Computed values

half-Heusler lithium zinc arsenide; PBEsol; lowest optical phonon frequency at Γ (imaginary shown as negative): 182.9 1/cm; average lattice thermal conductivity at 300 K: 6.594 W m⁻¹ K⁻¹; mean κ_lat of the monoisotopic crystal at T = 300 K: 6.761 W m⁻¹ K⁻¹
rock-salt SrO [Fm-3m], -3% biaxial strain in the (001) plane, other dimensions held; GW (G₀W₀@PBE); calculated direct band gap: 4.843 eV; vs expt.: unstrained SrO (NaCl type, Fm-3m): smallest direct gap = 5.79 eV (single crystal, 2 K, direct gap at X point)
rhombohedral NaZn₄P₃ [R-3m]; r²SCAN; density ρ: 4.25 g/cm3; energy above the convex hull of competing phases: -12 meV per atom; cohesive energy per atom: 2.53 eV per atom
Cs2Cr2HCl5 [Cc]; r²SCAN+U+rVV10; calculated E_g: 1.37 eV
perovskite potassium trifluorozincate; HSE06@PBE; calculated direct band gap: 7.829 eV
antifluorite Mg2Sn [Fm-3m]; r²SCAN; lowest optical phonon frequency at Γ (imaginary shown as negative): 193.4 1/cm
Tl3AlF6 [C2/m]; HSE06; calculated E_g: 4.77 eV
trigonal PdZrSe₂S₂ [P-3m1]; r²SCAN+rVV10, from the elastic constants; polycrystalline longitudinal sound velocity: 3.64 km s⁻¹; transverse elastic wave velocity v_t of the polycrystalline material: 2.12 km s⁻¹; Debye characteristic temperature from elastic data: 221 K
orthorhombic Ti₂Ir₂AlB₂ [Cmmm]; phonons alone in PBEsol, at 300 K; electron mean free path λ (300 K): 16.9 nm
trigonal KNa₂Be₃Sb₃ [P3m1]; HSEsol; calculated minimum direct band gap: 1.52 eV; density ρ: 3.64 g/cm3; energy above the convex hull of competing phases: 14 meV per atom
triclinic strontium germanate (SrGeO₃) [P-1]; r²SCAN+rVV10; density ρ: 4.31 g/cm3; energy above the convex hull of competing phases: 35 meV per atom; cohesive energy per atom: 5.45 eV per atom; vs expt.: SrGeO3 (triclinic, P-1): density = 4.47 g/cm³ (direct density measurement)
tungsten (W), +1% biaxial strain in the (111) plane; EAM (force field); volume: 15.7 Å³ per atom; vs expt.: unstrained W (Im-3m): volume = 15.85 Å³/atom (298 K, diffraction)
rhombohedral La₂CoAlO₆ [R-3]; r²SCAN+U; volume: 10.9 Å³ per atom
MgAlCrO4 [P4122]; r²SCAN+U; E_f: -2.98 eV per atom
Pd5InAs [P4/mmm], wavelength: 633, thickness: 10; r²SCAN; lowest plasma energy ħω_p over all polarisations: 3.09 eV; R(633 nm): 65 %; plasmonic quality factor −ε_1/ε_2 at 633 nm: 0.28; lightness L*: 85; a*: -3; b* color value (+ yellow, − blue): 6
orthorhombic Sc₂TiPt₃ [Immm]; PBEsol; E_f: -1.12 eV per atom
rhombohedral lead uranate (PbUO₄) [R-3m]; r²SCAN; total magnetic moment per atom: 0.00 μB/atom
BaLu2S2I4 [C2/m]; PBE; total magnetic moment per atom: 0.00 μB/atom
zinc-blende aluminium phosphide [F-43m], -1.2% biaxial strain in the (001) plane; PBE+D3; volume: 20.3 Å³ per atom
orthorhombic GeAsSe [P222₁]; HSE06; calculated minimum direct band gap: 2.30 eV
tetragonal Mo₂RhPt [P4mm]; PBEsol; electron-phonon resistivity at 300 K: 12.6 uOhm cm
trigonal HgAsO₃ [P-31m]; HSE06 (remark: without LO-TO splitting); maximum zone-center phonon frequency (no LO-TO splitting): 762 1/cm
β-mercuric chromate; HSE06; calculated E_g: 2.73 eV
tetragonal Li₆RhBr₈ [I4/mmm]; r²SCAN+rVV10 (remark: the magnetic order is undecided); largest site-resolved magnetic moment: 0.75 μ_B; spontaneous magnetization: 0.04 T; lowest energy among non-FM spin configurations, referenced to FM: 0.0 meV per magnetic atom
GaAlN2 [P3m1]; PBEsol on HSE06 bands + SOC; one-third of the trace of the electron mobility tensor at 300 K: 1070 cm2/V·s; in-plane (basal) electron mobility at 300 K: 1150 cm2/V·s; μ_e,∥c (300 K): 910.0 cm2/V·s; μ_n (∥ strain plane, avg., 300 K): 1030 cm2/V·s; out-of-plane electron mobility at 300 K under in-plane strain: 1150 cm2/V·s; one-third of the trace of the hole mobility tensor at 300 K: 40.77 cm2/V·s; vs expt.: Al0.5Ga0.5N (alloy, P63mc): electron mobility = 33.6 cm²/(V s) (film, doped, 1.4e+18 carriers per cm³, 295 K, Hall mobility, van der Pauw Hall effect), electron mobility = 74 cm²/(V s) (film, 4.4e+18 carriers per cm³, n-type, Si-In co-doped); Al0.5Ga0.5N (alloy, wurtzite, P63mc): hole mobility = 2.7 cm²/(V s) (film, 2.2e+17 carriers per cm³, p-type, Mg-doped, on AlN/sapphire template)
1T-TiSeS; HSE06; calculated E_g: 0.18 eV
monoclinic GaSc₂BN₄ [Pm], on the lattice of GaAl2BN4; HSEsol; calculated E_g: 3.50 eV
tetragonal Ti₂CN [P4/mmm], 1 + 1 superlattice; PBE; N(E) within ~0.4 eV of E_F: 0.314 states/eV per atom
orthorhombic CsCaYTe₃ [Cmcm]; PBE; volume: 42.2 Å³ per atom
trigonal LiPd₂H [P-3m1]; r²SCAN; E_f: -0.21 eV per atom
Zn5N2Te2 [C2]; r²SCAN; calculated E_g: 1.56 eV
KNaSe2S [P21]; r²SCAN; electronic part of the relative permittivity (ε_el): 5.75